DFT results

Compound & Symmetry & Case & Theory & Remark & Result & observed \\
\hline
Li$_{2}$MnP$_{2}$ & P$\bar{3}$m1 & - & r²SCAN & - & maximum on-site magnetic moment 3.35 Bohr magnetons; spontaneous magnetization 0.47 T; magnitude of the spin polarisation P at the Fermi energy 79 %; ferromagnetic stabilization energy relative to the lowest competing magnetic order 16 meV per magnetic atom & - \\
AgF$_{6}$Rb$_{2}$Y & I4/m & - & r²SCAN & - & total magnetic moment per atom 0.0 μB per atom & - \\
Ba$_{2}$HfO$_{6}$Re & P4/mmm & - & r²SCAN & - & spontaneous magnetization 0.00 T & - \\
O$_{12}$P$_{3}$RbTe$_{2}$ & R$\bar{3}$c & - & r²SCAN & - & heat of formation -1.9 eV/atom & - \\
silicon in the (001) face of germanium at −2 percent strain with the antimony chemical potential set to Δμ = −0.05 eV & - & - & VASP (PBE) & - & specific surface energy 0.252 J/m2; critical Δμ for surface clearing -0.616 eV; chemical-potential margin to the nearest phase boundary 0.57 eV; E$_{segr}$ 0.0525 eV & - \\
CaLu$_{2}$Po$_{4}$ & Imma & - & r²SCAN+rVV10 & - & heat of formation -1.3 eV/atom & - \\
PdRe$_{3}$ & P6$_{3}$/mmc & - & r²SCAN & - & mass density 18.96 g/cm^3; E$_{compound}$ − E$_{competing}$ phases -59 meV atom⁻¹; atomization energy per atom 6.74 eV/atom; DOS at E$_{F}$ 0.35 per eV per atom & - \\
CsGaO$_{4}$Si & Pna2$_{1}$ & - & r²SCAN, of the electrons alone, at long wavelengths & - & refractive index n 1.624; Δn 0.011 & - \\
MnO(OH)2 & Cm & - & r²SCAN+U & - & mass density 3.52 g/cm^3; E$_{compound}$ − E$_{competing}$ phases 29 meV atom⁻¹ & MnO(OH)2 (amorphous): density = 2.58 g/cm³ \\
CuITe$_{2}$ & P2$_{1}$/c & - & HSE06+D3 & - & computed E$_{g}$^dir 1.64 eV; mass density 6.40 g/cm^3; E$_{compound}$ − E$_{competing}$ phases -13 meV atom⁻¹ & optical gap = 1.2 eV (single crystal, 298 K, spectral reflectance) \\
CdMgS$_{3}$Zn & P3m1 & - & GGA-PBEsol & without LO-TO splitting & highest phonon wavenumber at q = 0 (without LO–TO splitting) 367 1/cm & - \\
Li2HgSiO4 & Pnma & temperature: 300 & Boltzmann equation in r²SCAN & - & orientation-averaged phonon thermal conductivity at 300 K from r²SCAN Boltzmann transport calculations 3.22 W m-1 K-1; minimum over directions of the r2SCAN lattice thermal conductivity (LTC) at 300 K 2.49 W m-1 K-1; lattice thermal conductivity anisotropy κ$_{max}$/κ$_{min}$ at 300 K (r2SCAN) 1.8; average frequency-normalised phonon broadening at 300 K at the r2SCAN level 2.6 %; Wigner coherence term as a fraction of the total lattice thermal conductivity at 300 K (r2SCAN, Boltzmann transport) 14 % & - \\
ClErS & Pmmn & - & HSE & 4f levels left out & computed band gap 3.9 eV & - \\
H$_{9}$LaPdRe & P$\bar{6}$m2 & - & GGA-PBEsol & - & total magnetic moment per atom 0.0 μB per atom & - \\
Nb4TcSb & P3m1 & - & r²SCAN with the coupling to phonons & - & electronic heat capacity coefficient γ$_{el}$ (r2SCAN functional) 13.72 mJ/(mol K²) & - \\
Tl2SnAs2Se6 & P-3 & - & r²SCAN+rVV10 & - & computed band gap 0.8 eV & band gap = 1.08 eV (powder, diffuse reflectance) \\
GeNNi$_{2}$Sr$_{2}$ & Immm & - & r²SCAN & - & mass density 5.49 g/cm^3; E$_{compound}$ − E$_{competing}$ phases 2 meV atom⁻¹; atomization energy per atom 4.19 eV/atom; DOS at E$_{F}$ 0.49 per eV per atom & - \\
TaNb & Pm-3m & - & isotropic Eliashberg theory in PBEsol & - & isotropic Eliashberg T$_{c}$ 10.7 K & - \\
YPoSe & Immm & - & r²SCAN+rVV10 & - & flat-surface solar absorptance 57 %; Q$_{LSP}$ (−ε′/ε″) at 633 nm 0.00; spectral reflectance at 633 nm 45 %; T$_{vis}$ (daylight, 10 nm thick film) 71 %; reflectance contrast between polarisations at 633 nm 50 points & - \\
trigonal ErK$_{3}$O$_{8}$V$_{2}$ & - & - & r²SCAN+rVV10 & - & bulk elastic modulus 54 GPa & - \\
C$_{2}$NbTi & R$\bar{3}$m & - & r²SCAN & - & V/N 11 Å^3/atom & - \\
B2 PdAl & Pm-3m & - & r²SCAN+rVV10 & - & intermediate principal plasma energy normalized to the largest 1 & - \\
B$_{9}$Gd & P$\bar{3}$m1 & - & r²SCAN & - & bulk elastic modulus 156 GPa & - \\
Ir$_{2}$Sb & Fm$\bar{3}$m & - & GGA-PBEsol & - & heat of formation 0.2 eV/atom & - \\
Ge$_{2}$O$_{6}$Th & C2/m & - & HSE & - & heat of formation -2.4 eV/atom & - \\
Ca$_{3}$NSb & Pm$\bar{3}$m & (111) in-plane biaxial strain of -2% & PBE0@PBE & - & computed minimum direct band gap 1.887 eV & - \\
KLiNiSe$_{2}$ & I$\bar{4}$m2 & double counting: fixed, kelvin: 600 & PBEsol+DMFT at 600 K with a fixed double counting & - & magnetic-ion contribution to the states at the poorer edge of the DMFT gap (0 if there is no gap or a wide band sets it) 0.0 % & - \\
Li2ZnAl2O5 & P21 & - & GGA-PBEsol & - & mass density 3.40 g/cm^3 & - \\
K2MgZnF6 & Fm-3m & - & GGA-PBEsol & - & birefringence (n$_{e}$ − n$_{o}$) 0.000 & - \\
B2 IrLu(1 1 1) slab & Pm$\bar{3}$m & - & r²SCAN & - & E$_{vac}$ − E$_{F}$ 3.7 eV & - \\
Al$_{3}$As$_{2}$P & I$\bar{4}$m2 & - & PET-OMat-S (machine-learned potential) & - & V/N 23 Å^3/atom & - \\
AlAsBN & R3m & (10$\bar{1}$0) in-plane biaxial strain of +2.4% & r²SCAN & - & lattice parameter along the a axis 3.250 Å; unit-cell parameter c 16.64 Å; mass density 4.083 g/cm^3; average distance from each atom to its closest neighbor 1.808 Å; shortest bond length from As to its first coordination sphere 2.050 Å; longest As bond length in the first coordination shell 2.075 Å & - \\